DFT (PBE) run on KH (space group Fm-3m) (remark: doubtful) finished: coefficient of linear expansion at 300 K averaged over the three principal axes = 39.96 ppm/K, macroscopic Grüneisen parameter at 300 K = 1.206, constant-pressure heat capacity (Cp) at 300 K = 40.02 J/(mol K), standard entropy at 298.15 K = 51.76 J/(mol K) [experiment: linear thermal expansion coefficient 36 10⁻⁶/K (295 K, quoted from Handbook of Physical Quantities), heat capacity 38 J/(mol K) (298 K)]
r²SCAN+rVV10, harmonic run on Cs₂AgBi (space group Cmcm, No. 63) finished: upper-to-lower edge frequency ratio of the lowest phonon band gap (r2SCAN, 1 if no gap) = 1.56, DFT-r2SCAN zero point energy = 11.2 meV per atom, DFT (r2SCAN) vibrational entropy at T = 298 K = 240.0 J/(mol K)
DFT (PBEsol) run on AlB2-type TaB₂ finished: lowest zone-centre optic mode frequency (negative when imaginary) = 413.0 cm-1, coefficient of linear expansion at 300 K averaged over the three principal axes = 6.170 ppm/K, linear thermal expansion coefficient perpendicular to the c axis at 300 K = 3.264 ppm/K, c-axis coefficient of thermal expansion (CTE) at 300 K = 11.98 ppm/K, macroscopic Grüneisen parameter at 300 K = 1.933, constant-pressure heat capacity (Cp) at 300 K = 50.49 J/(mol K) [experiment: linear thermal expansion coefficient 8.46 10⁻⁶/K (hexagonal), linear thermal expansion coefficient 5.85 10⁻⁶/K (polycrystal, in the basal plane, 298 to 1023 K, high-temperature X-ray diffraction), linear thermal expansion coefficient 7.14 10⁻⁶/K (polycrystal, along c, 298 to 1023 K, high-temperature X-ray diffraction), heat capacity 48.12 J/(mol K) (AlB2 type)]
PBEsol, harmonic run on D022-TiGa₃, element: Ga finished: PBEsol first phonon gap edge ratio (upper/lower, 1 if gapless) = 1, harmonic ZPVE at the GGA-PBEsol level = 31.9 meV per atom, PBEsol vibrational entropy S_vib at 298 K = 129.2 J/(mol K), harmonic lattice specific heat at 298 K computed with the PBEsol functional = 93.6 J/(mol K), mean vibration frequency ⟨ω⟩ of gallium atoms with the PBEsol functional = 151 cm-1, PBEsol rms displacement of Ga along one axis at 298 K = 0.085 angstrom
PET-OMAD-S (machine-learned potential) run on rock-salt LiBr (space group Fm3̄m, No. 225) finished: coefficient of linear expansion at 300 K averaged over the three principal axes = 38.44 ppm/K, macroscopic Grüneisen parameter at 300 K = 1.736, constant-pressure heat capacity (Cp) at 300 K = 49.98 J/(mol K), standard entropy at 298.15 K = 72.66 J/(mol K) [experiment: linear thermal expansion coefficient 49 10⁻⁶/K (273 K), Grüneisen parameter 1.7 (298.15 K, thermodynamic), heat capacity 48.94 J/(mol K) (298.15 K), standard entropy 74.1 J/(mol K) (cubic, 298 K)]
a learned potential, harmonic, on a structure that the potential relaxed and DFT didn't run on LiLuO2 (space group I41/amd), element: Li finished: upper edge divided by lower edge of the lowest-frequency gap in the phonon spectrum computed with a machine-learning force field (1 without a gap) = 1, ZPE (MLIP) = 56.9 meV per atom, harmonic lattice entropy at 298 K from ML force field phonons = 89.2 J/(mol K), average vibrational frequency of Li from a machine-learning potential = 284 cm-1, one-dimensional root-mean-square displacement of lithium at 298 K (MLIP) = 0.163 angstrom
DFT-LDA run on β-Li₃Sb finished: lowest zone-centre optic mode frequency (negative when imaginary) = 182.9 cm-1, coefficient of linear expansion at 300 K averaged over the three principal axes = 30.69 ppm/K, macroscopic Grüneisen parameter at 300 K = 1.546, constant-pressure heat capacity (Cp) at 300 K = 90.80 J/(mol K), standard entropy at 298.15 K = 105.68 J/(mol K)
PBEsol, quasi-harmonic to first order, at constant pressure, with the electrons' part, if any run on ScTcB₂ (space group Pnma, No. 62) finished: PBEsol specific heat at constant pressure at 300 K = 74.0 J/(mol K)
PET-OMAD-S (machine-learned potential) run on ferroelectric LiTaO₃ finished: coefficient of linear expansion at 300 K averaged over the three principal axes = 11.15 ppm/K, linear thermal expansion coefficient perpendicular to the c axis at 300 K = 19.74 ppm/K, c-axis coefficient of thermal expansion (CTE) at 300 K = -6.046 ppm/K, macroscopic Grüneisen parameter at 300 K = 1.370, constant-pressure heat capacity (Cp) at 300 K = 96.70 J/(mol K), standard entropy at 298.15 K = 92.25 J/(mol K) [experiment: linear thermal expansion coefficient 4.2 10⁻⁶/K (single crystal, along c, 300 K, congruent composition), linear thermal expansion coefficient 16.1 10⁻⁶/K (single crystal, in the basal plane, 298 K), linear thermal expansion coefficient 4.2 10⁻⁶/K (along c, 300 K), heat capacity 102 J/(mol K) (single crystal), standard entropy 90 J/(mol K) (hexagonal, 298 K)]
DFT (PBE) run on ZnO (space group F-43m) finished: coefficient of linear expansion at 300 K averaged over the three principal axes = 4.631 ppm/K, macroscopic Grüneisen parameter at 300 K = 0.656, constant-pressure heat capacity (Cp) at 300 K = 40.98 J/(mol K), standard entropy at 298.15 K = 46.22 J/(mol K) [experiment: ZnO (P63mc): linear thermal expansion coefficient 3 10⁻⁶/K (ceramic, 298 K, 0.5% porosity), Grüneisen parameter 0.64 (298 K), standard entropy 43.64 J/(mol K) (single crystal, 298.15 K, calorimetry); ZnO (wurtzite, P63mc): heat capacity 40.2 J/(mol K) (298 K)]
DFT (PBEsol) run on cubic InN finished: coefficient of linear expansion at 300 K averaged over the three principal axes = 3.860 ppm/K, macroscopic Grüneisen parameter at 300 K = 0.745, constant-pressure heat capacity (Cp) at 300 K = 39.32 J/(mol K), standard entropy at 298.15 K = 45.84 J/(mol K) [experiment: InN (P63mc): heat capacity 41.7 J/(mol K) (298 K); InN (hexagonal, P63mc): standard entropy 43.5 J/(mol K) (298 K); InN (wurtzite, P63mc): linear thermal expansion coefficient 3.8 10⁻⁶/K (298 K)]
PET-OMAD-S (machine-learned potential) run on wurtzite BP finished: lowest zone-centre optic mode frequency (negative when imaginary) = 189.8 cm-1, coefficient of linear expansion at 300 K averaged over the three principal axes = 2.752 ppm/K, linear thermal expansion coefficient perpendicular to the c axis at 300 K = 1.877 ppm/K, c-axis coefficient of thermal expansion (CTE) at 300 K = 4.502 ppm/K, macroscopic Grüneisen parameter at 300 K = 0.616, constant-pressure heat capacity (Cp) at 300 K = 30.24 J/(mol K) [experiment: BP (F-43m): linear thermal expansion coefficient 3 10⁻⁶/K (300 K), heat capacity 29.6 J/(mol K) (300 K); BP (zincblende, F-43m): linear thermal expansion coefficient 3.65 10⁻⁶/K]